L10 FePt in P4/mmm by r²SCAN → lightness (L*) 82, a* -3, colour coordinate b* 1, CIE 1976 a,b chroma 3
B5P3Sb2 in R3m, rhombohedral by r2SCAN+SOC → formation energy 0.00 eV/atom
Ba2CaAl2Ge2 in Immm, orthorhombic by r²SCAN → principal EFG component V_zz at the Ba site -2.07 ×10²¹ V/m², asymmetry parameter η of the Ba EFG tensor 0.41, abs(C_Q) for Ba 11.8 MHz, highest-frequency Ba NQR line 6.07 MHz, principal EFG component V_zz at the Ca site -1.14 ×10²¹ V/m², asymmetry parameter η of the Ca EFG tensor 0.67
LiBaDyTe3 in Cmcm by r2SCAN+rVV10 → electron effective mass m* 0.43 mₑ
PtSi3P2 in P1, triclinic by r2SCAN with spin–orbit coupling → magnitude of the valence-band spin splitting 39 meV, magnitude of the conduction-band spin splitting 2 meV, conduction-band spin-splitting constant α 0.12 eV Å
Ag2InAlSe4 in I-4, tetragonal by r2SCAN+rVV10 → modulus of elasticity in shear 13.6 GPa, Young modulus 37.9 GPa, negative ratio of transverse to axial strain 0.39, calculated density 5.40 g/cm^3, inverse volume compressibility 56.7 GPa, universal elastic anisotropy (A_U) 0.69
SnClF in Pnma, orthorhombic by r2SCAN+rVV10 → average on-site force constant of Sn 105 N/m, average on-site force constant of Cl 53 N/m, average on-site force constant of F 72 N/m
SrSe2O5 in P-1 by r²SCAN → number of 4p electrons per selenium atom in filled states 2.1, centroid of the occupied Se 4p PDOS (E_VBM = 0) -4.66 eV, number of 2p electrons per oxygen atom in filled states 4.9, centroid of the occupied O 2p PDOS (E_VBM = 0) -2.49 eV
GeSe in P3m1, trigonal, constrained to the GeS lattice by LDA (remark: without LO-TO splitting) → ω_max(Γ) 261 cm⁻¹ [experiment: unstrained GeSe (gamma, hexagonal layered, P63mc): highest zone-centre phonon 269 cm⁻¹ (Raman spectroscopy)]
Ti2GaAl3 in Cmmm, orthorhombic by r²SCAN → number of 3d electrons per titanium atom in filled states 3.1, normalized first moment of the occupied Ti 3d projected density of states about E_F -1.69 eV, number of 4s electrons per gallium atom in filled states 1.1, normalized first moment of the occupied Ga 4s projected density of states about E_F -6.93 eV, number of 4p electrons per gallium atom in filled states 2.3, normalized first moment of the occupied Ga 4p projected density of states about E_F -3.87 eV
MgGa3 in Pm-3m by r²SCAN → calculated density 5.45 g/cm^3, formation energy ΔE_cp relative to the most competing phases 78 meV/atom, cohesive energy 2.60 eV/atom, total DOS at the Fermi energy 0.30 per eV per atom
K3PO4 in P213, cubic by r²SCAN → formation energy -2.37 eV/atom [experiment: K3PO4 (Pnma): formation enthalpy -1950.2 kJ/mol (298.15 K)]
Y3AlTe6 in R-3, rhombohedral, pressurized to 2 GPa by LC-ωPBE → calculated minimum direct energy gap 6.040 eV
Rb2ZnPt2O6 in C2/m, monoclinic by r²SCAN → density-of-states mass of conduction electrons 3.4 mₑ, conduction-band effective DOS at 300 K 1.6e+20 cm⁻³, energy separation to the next conduction band 0.40 eV, effective hole mass 6.1 mₑ, m*_DOS,h 14 mₑ, valence band effective density of states N_v at 300 K 1.3e+21 cm⁻³
FeAlSb in Ima2, orthorhombic by r2SCAN+rVV10 → largest atom-resolved magnetic moment 2.12 μ_B, saturation magnetisation μ_0M_s 0.00 T, abs((N_↑ − N_↓)/(N_↑ + N_↓)) at E_F 0.00 %, energetic preference for ferromagnetism over the lowest-lying alternative ordering -80 meV per magnetic atom
KAg4NBr2 in R-3m, rhombohedral by PBEsol → mean density of states in a window of roughly ±0.4 eV centred on E_F 0.178 states/eV per atom
RaHfAs2 in R-3m, rhombohedral by r2SCAN+rVV10 → lightness (L*) 68, a* -2, colour coordinate b* 12, CIE 1976 a,b chroma 12
Fe2BiSbO8 in Immm, orthorhombic, under uniaxial strain of +1.6% in the [100] direction by SevenNet-0 (machine-learned potential) → lowest optical phonon frequency at Γ (imaginary shown as negative) 68.54 cm⁻¹
V6Cu3Ag in Amm2, orthorhombic by r²SCAN → first-shell Ag bond distance (max.) 3.042 Å
TaCo in Pm-3m, cubic by PBEsol (remark: not the ground state) → mean density of states in a window of roughly ±0.2 eV centred on E_F 1.111 states/eV per atom, mean Fermi speed 2.642 10⁵ m/s, electron spin polarization in an energy window around E_F -5.53 %, largest local spin magnetic moment μ_spin 1.389 μ_B
6H-perovskite Ba3MgSb2O9, (10-10) surface plane, terminated by half a plane of Ba2Mg2 over O by r²SCAN → filled surface-state position with respect to the VB maximum 0.29 eV, energy of the lowest unoccupied surface state below the CBM 0.43 eV, mean in-plane tensile surface stress -0.6 N/m
MgMnF5 in P-1, triclinic by r2SCAN+U and HSE06 → highest polar LO phonon frequency 760 cm⁻¹
V6CrCo in Pm-3, cubic by r²SCAN → net magnetic moment μ 0.00 μB/atom
MnAsO4·H2O in C2/c, monoclinic by r2SCAN+U → net magnetic moment μ 0.00 μB/atom